DFT results

With r2SCAN, we obtain for Ba1 In2 Rh1 (Cmcm, #63) a rate of change of the top mode's frequency with pressure of 2.2 cm-1/GPa, a mode Grüneisen parameter γ of the highest optical phonon of 0.60, a minimum mode Grüneisen parameter γ_min (ω ≥ 50 cm-1) of 0.4 and a B_0 of 40 GPa. Calculations on a lithium–titanium defect pair (Li_Al–Ti_Al) in Al1 N1 with HSE06 (remark: shallow levels aren't counted) yield a q_max (most positive stable charge) of 1 e and a q_min (most negative stable charge) of -2 e. Calculations on RuO2 (C2/m) with HSE06 yield a computed min. direct gap of 0.90 eV. With r2SCAN, we obtain for Ba5(BO3)3(CN) (C2221) a highest LO frequency of the IR-active modes of 2120 cm-1. Calculations on Mg1 Ni3 (R-3m, #166) with r2SCAN yield a per-atom electron population of the occupied Ni(3d) states of 8.9 and a centroid of the occupied Ni 3d PDOS (E_F = 0) of -1.98 eV. With r2SCAN with HSE06 band edges, we obtain for interstitial H in LaCuSe2 (P21/c) a zero-phonon line for electron capture in charge state 0 of 0.98 eV, a structural relaxation energy after a defect of charge 0 captures an electron of 0.27 eV, an average phonon energy for electron capture in charge state 0 of 51 meV, a classical activation energy for non-radiative electron capture by a centre of charge 0 of 0.47 eV, a luminescence band maximum for radiative capture of an electron by the defect with charge 0 of 0.71 eV and a 300 K emission peak width (FWHM) for capture of a CBM electron by the 0 charge state of 0.32 eV. With r2SCAN+U+rVV10 with independent particles and r2SCAN+U+rVV10's gap, we obtain for Cl7 Mo3 Rb1 (C2/c, #15) an Abbe's number of 7.1, a variation of the optical absorption onset with polarisation of 0.07 eV and a high-frequency dielectric constant ε_∞ in the independent-particle approximation of 5.28. Calculations on Nb2 S4 V1 (P21/m, #11) with r2SCAN yield an E_form of -1.29 eV per atom. With r2SCAN+rVV10, we obtain for Cu1 Sc1 Se1 Sr1 Te2 (Cmcm, #63) a conduction-band effective mass along a of 0.34 m₀, an electron m* (∥ b) of 0.73 m₀ and an electron effective mass along c of 1.0 m₀. With r2SCAN, we obtain for Mg4 Zn3 (I4/mmm, #139) a ρλ along the worst axis of 10.3 ×10⁻¹⁶ Ω m². With r2SCAN, we obtain for Ba4IrGa3 (Pmm2) a bulk modulus B of 27 GPa. With r2SCAN, we obtain for ordered TiIn0.5Ga0.5 (P4/mmm, #123) an interband contribution to ε_2 at 0.5 eV of 28, an interband contribution to ε_2 at 0.75 eV of 18, an interband contribution to ε_2 at 1 eV of 19, an interband contribution to ε_2 at 1.25 eV of 22, an interband contribution to ε_2 at 1.5 eV of 19 and an interband contribution to ε_2 at 2 eV of 17. Calculations on Gd2Si2O7 (P21/c) (at 300 K) with r2SCAN yield a wavenumber below which vibrational modes carry 50% of the heat current of 52 cm-1 and a wavenumber below which vibrational modes carry 90% of the heat current of 178 cm-1. With r2SCAN, we obtain for MgInSi (P21/m) a plasma energy ħω_p of 4.92 eV, a r.m.s. Fermi speed of 8.77 ×10⁵ m/s, a product of resistivity and mean free path of 19.8 ×10⁻¹⁶ Ω m², a lowest plasma frequency ω_p of 2.44 eV, a highest plasma frequency ω_p in any direction of 5.89 eV and a best-axis ρλ of 13.9 ×10⁻¹⁶ Ω m². With r2SCAN, we obtain for Pt3 Ru2 V3 (Immm, #71) a plasma energy ħω_p of 2.73 eV, a r.m.s. Fermi speed of 2.30 ×10⁵ m/s, a product of resistivity and mean free path of 18.5 ×10⁻¹⁶ Ω m², a lowest plasma frequency ω_p of 1.94 eV, a highest plasma frequency ω_p in any direction of 3.17 eV and a best-axis ρλ of 15.2 ×10⁻¹⁶ Ω m². Calculations on Br6 Ca1 Rb1 Sb1 (P-31c, #163) with HSE06 yield an E − E(P312 ordering) of -0.232 meV per atom. With r2SCAN+rVV10, we obtain for O13 P2 Te4 (P21/c, #14) a bulk modulus B of 50 GPa. Calculations on SrCuScTeS2 (Cmcm) with r2SCAN yield a total (electronic + ionic) dielectric constant of 18.4. Calculations on CdS(110) (F-43m) on Ge(100) (Fd-3m), coincidence cell 2 with r2SCAN+rVV10 yield a shortest interfacial contact distance of 2.29 Å and an interfacial dipole shift of 0.155 eV. With PBEsol, we obtain for Heusler LuPd2Sn a mean atomic volume of 18.1 A^3/atom. In experiments on LuPd2Sn (Fm-3m), the volume is 18.34 Å³/atom (diffraction). With r2SCAN+U+rVV10, we obtain for Cl8 Mn1 Pb1 Tl2 (P2/m, #10) a distance between the nearest manganese and chlorine atoms of 2.50 Å, a distance between the nearest thallium and chlorine atoms of 2.82 Å and a distance between the nearest lead and chlorine atoms of 2.86 Å. With r2SCAN, we obtain for Ca1 Cu2 O3 (Pmmn, #59) (-0.5% biaxial strain in the (001) plane) a lattice parameter a of 4.053 Å, a lattice constant b of 10.07 Å, a cell parameter along the c axis of 3.570 Å, a density ρ of 4.904 g/cm^3, an average nearest-neighbour interatomic distance of 1.926 Å and a shortest O–neighbor distance in the first coordination shell of 1.855 Å. As measured, Ca1 Cu2 O3 (Pmmn) has a = 9.946, b = 4.079, c = 3.46 Å (on the paper's own axes). Calculations on Bi1 Br1 Ca4 Te2 (I4/mmm, #139) with MACE-MPA-0 (machine-learned potential) yield a lowest zone-centre optic mode frequency (negative when imaginary) of 52.96 cm-1. With r2SCAN, we obtain for C1 O3 Zr8 (C2/m, #12) an interband contribution to ε_2 at 0.5 eV of 39, an interband contribution to ε_2 at 0.75 eV of 28, an interband contribution to ε_2 at 1 eV of 27, an interband contribution to ε_2 at 1.25 eV of 25, an interband contribution to ε_2 at 1.5 eV of 22 and an interband contribution to ε_2 at 2 eV of 17. Calculations on Al1 H5 Sr1 (Pbcm, #57) (at 300 K) with r2SCAN yield a median phonon mean free path for heat conduction of 37 nm, a median speed of heat-carrying phonons of 2.9 km s⁻¹ and a median lifetime of the phonons responsible for heat conduction of 14 ps. Calculations on Ru2 Si2 Y1 (I4/mmm, #139) with r2SCAN yield a bulk modulus B of 160 GPa. Calculations on As2 Cu2 Th1 (P-3m1, #164) (on the lattice of ThCu2P2) with MACE-MPA-0 (machine-learned potential) yield an elastic stiffness coefficient c11 of 199.2 GPa, an elastic stiffness coefficient c12 of 105.0 GPa, an elastic stiffness coefficient c13 of 112.5 GPa, an elastic stiffness coefficient c33 of 232.3 GPa and an elastic stiffness coefficient c44 of -21.62 GPa. Calculations on Be1 Br1 I3 Zn1 (P1, #1) with SevenNet-l3i5+D3(BJ) (machine-learned potential) yield a bulk modulus B of 10 GPa. With r2SCAN, we obtain for an excess electron self-trapped as a small polaron in Na1 O8 Pr1 Se2 (P-1, #2) a trapping energy E_trap of 1.74 eV, a trap level below the conduction band edge of 4.12 eV, an energy cost of the lattice distortion of 2.38 eV and a migration barrier of 1.26 eV. With HSE06, we obtain for a fluorine–tantalum defect pair (F_S–Ta_Mo) in 2H-MoS2 (P63/mmc, #194) a spin magnetic moment in the 0 charge state of 0 μ_B and a spin magnetic moment in the -1 charge state of 1 μ_B. With r2SCAN+rVV10 with HSE06 band edges, we obtain for a Sc(0001) contact to 1L-PtTe2 (remark: the sheet didn't stay whole; this method failed a lab check: a barrier's change between two contacts, against spectra) a barrier height Φ_Bn of 1.02 eV and a barrier height Φ_Bp of -0.366 eV. Calculations on C12H9ClMnN8 (P-1, #2) with r2SCAN+rVV10 yield a per-atom electron population of the occupied H(1s) states of 0.6, an occupied H 1s band center relative to the valence band maximum of -6.95 eV, a per-atom electron population of the occupied Cl(3p) states of 5.0 and an occupied Cl 3p band center relative to the valence band maximum of -4.55 eV.